formula, space group, case, theory, remark, result, experimental value
Nd2O2Se, P-3m1, -, DFT (r2SCAN), -, isochoric specific heat at 298 K 0.274 J/(g K), -
β-moly disilicide, "P6222, no. 180", -, DFT (r2SCAN), without LO-TO splitting, highest zone-center phonon frequency 419 cm-1, MoSi2 (I4/mmm): highest zone-centre phonon = 440 cm⁻¹ (Raman scattering)
Ni2HfGeO6, "R3, no. 146", 600 K, r2SCAN+U, -, lattice thermal conductivity (a) 5.2 W/(m K); lattice thermal conductivity (b) 5.2 W/(m K); lattice thermal conductivity (c) 5.5 W/(m K), -
barium strontium uranium arsenide (Ba2SrUAs4), "P2/m, no. 10", -, r2SCAN+rVV10, -, net magnetic moment 0.00 μB/atom, -
"R3m InSe (0001) grown on I41/amd CaCrO4 (110), fit 2", -, -, r2SCAN+rVV10, -, work of separation 0.193 J/m²; shortest distance across 2.97 Å; interface dipole -0.0712 eV, -
lithium nickel palladium hydride (Li2NiPdH6), "Fm-3m, no. 225", -, DFT (r2SCAN), -, "electrons per atom (filled shells, Ni 3d) 8.9; band centre from the Fermi level (filled shells, Ni 3d) -2.68 eV; electrons per atom (filled shells, Pd 4d) 9.3; band centre from the Fermi level (filled shells, Pd 4d) -4.13 eV; electrons per atom (filled shells, H 1s) 1.3; band centre from the Fermi level (filled shells, H 1s) -5.90 eV", -
Ta4Nb4Mo, I4/mmm, "(110) surface, 13.8 Å film", r2SCAN+SOC, -, density of states within about 0.2 eV of the Fermi level 1.207 states/eV per atom, -
intermetallic Ag4Zn2InGa, "Cmmm, no. 65", "under uniaxial strain of +1.5% in the [001] direction, other dimensions fixed", hybrid DFT (HSE06), -, lowest optical phonon at the zone centre (negative if imaginary) 36.13 cm⁻¹, -
PbCl2-type barium bromochloride, "Pnma, no. 62", -, "PBEsol, with the gap widened to HSE06's", -, electronic permittivity with the gap widened to HSE06's 3.1; static permittivity with the gap widened to HSE06's 13.6, -
calcium hafnium vanadium oxide (Ca2HfVO6), "C2/m, no. 12", -, r2SCAN+U, -, distance to the next valence band of its spin 1.35 eV, -
Hg3SiS2F6, "P-3m1, no. 164", -, r2SCAN+rVV10, -, electron mass (in the ab plane) 0.64 m_e; electron mass (along c) 0.95 m_e, -
potassium mercury manganese chloride (K3HgMn2Cl9), "P-3m1, no. 164", -, r2SCAN+U+rVV10, -, energy above hull 50 meV/atom; density 3.17 g/cm³; formation energy with spin-orbit coupling -1.690 eV/atom, -
NiAs/BP (001) Schottky contact, -, -, DFT (r2SCAN), -, interface energy 0.83 J/m², -
Sc2CoB6, Pbam, -, DFT (r2SCAN), -, shear modulus 189 GPa; Young's modulus 434 GPa; Poisson ratio 0.15; density 4.34 g/cm³; hydrostatic bulk modulus 203 GPa; universal anisotropy index 0.20, -
KNaMgSnSe4, "I-4, no. 82", -, r2SCAN+rVV10, -, bulk modulus 26 GPa, -
monoclinic hafnium dioxide, "P21/c, no. 14", "Al_{i} migration, triply positive", DFT (r2SCAN), -, migration barrier (within the (1 0 0) plane) 2.44 eV; upper bound on the migration barrier (in all three dimensions) 2.80 eV, -
Hf3RhIrCuAl3, "P-6, no. 174", -, DFT (r2SCAN), -, width of hyperbolic range 0.41 eV; mean interband ε2 from 800 to 2500 nm 32, -
tetragonal double perovskite Sr2GaSbO6, -, "Li_{Sr}, under the most favorable growth conditions for the defect", r2SCAN with HSE06 band edges, further charges may be stable, formation energy with Fermi level at valence band top (charge +1) 3.07 eV; formation energy with Fermi level at valence band top (charge 0) 3.07 eV; formation energy with Fermi level at valence band top (charge -1) 3.87 eV, -
Sr2Cu3P4, Ibam, -, DFT (r2SCAN), -, plasma frequency 3.33 eV; rms Fermi velocity 5.86 ×10⁵ m/s; resistivity times mean free path 26.9 ×10⁻¹⁶ Ω m²; lowest plasma frequency 2.81 eV; highest plasma frequency 3.74 eV; resistivity times mean free path along best axis 22.9 ×10⁻¹⁶ Ω m², -
SrVMoO6, P1, -, r2SCAN+U, -, vibrational free energy (50 K) 68 meV/atom; vibrational free energy (100 K) 66 meV/atom; vibrational free energy (200 K) 56 meV/atom; vibrational free energy (298 K) 38 meV/atom; vibrational free energy (600 K) -51 meV/atom; vibrational free energy (1000 K) -224 meV/atom, -
Nb2O2(Se2O5)(SeO3)2, Pc, -, DD-r2SCANH with spin-orbit coupling, -, computed band gap 4.50 eV, -
Rb3Cd2Cl2F5, I4/mmm, -, DFT (r2SCAN), -, energy above hull 1 meV/atom; cohesive energy 3.46 eV/atom; density 4.30 g/cm³, -
strontium orthogermanate, "Fddd, no. 70", 600 K, DFT (r2SCAN), -, frequency below which heat is carried (50%) 57 cm-1; frequency below which heat is carried (90%) 137 cm-1, -
LiSrAs, Pnma, -, HSE06+SOC, -, "undoped conductivity over relaxation time (a, 900 K) 0.00016 ×10¹⁸ per Ω m s; undoped conductivity over relaxation time (b, 900 K) 0.00025 ×10¹⁸ per Ω m s; undoped conductivity over relaxation time (c, 900 K) 0.00015 ×10¹⁸ per Ω m s", -
CrGeNbO6, "P42nm, no. 102", 600 K, r2SCAN+U, -, frequency below which heat is carried (50%) 101 cm-1; frequency below which heat is carried (90%) 294 cm-1, -
vanadium iron boride (VFe2B4), "Immm, no. 71", -, SevenNet-0 (machine-learned potential), -, shear modulus (Hill average) 90.91 GPa; Young's modulus (Hill average) 244.2 GPa; Poisson's ratio (Hill average) 0.343; longitudinal speed of sound in a polycrystal 7.859 km/s; transverse speed of sound in a polycrystal 3.841 km/s; elastic Debye temperature 644.3 K, -
Ti3GeO8, "C222, no. 21", "Sb_{Ge}, under the most favorable growth conditions for the defect", r2SCAN with HSE06 band edges, further charges may be stable, formation energy with Fermi level at valence band top (charge +1) -2.97 eV, -
intermetallic PtAg3, "Pm-3m, no. 221", 2 GPa, WC, -, mean Fermi velocity 8.250 10⁵ m/s, -
MgVCrCuZnSn, "Cmcm, no. 63", -, DFT (r2SCAN), the magnetic order is undecided, net magnetic moment 0.00 μB/atom, -
Li2CdGeS3Se, "Cm, no. 8", -, SevenNet-0 (machine-learned potential), -, shear modulus (Hill average) 13.77 GPa; Young's modulus (Hill average) 36.02 GPa; Poisson's ratio (Hill average) 0.308; longitudinal speed of sound in a polycrystal 3.801 km/s; transverse speed of sound in a polycrystal 2.002 km/s; elastic Debye temperature 235.7 K, -
intermetallic Fe5Pd6Cu, "Immm, no. 71", -, r2SCAN+SOC, -, "orbital moments (spins along a, Cu) 0.003 μB; orbital moments (spins along b, Cu) 0.005 μB", -
Ag2ScZr2S6, P-31m, -, DFT (r2SCAN), -, quadrupole coupling size (S) 4.72 MHz; highest NQR line (S) 2.38 MHz, -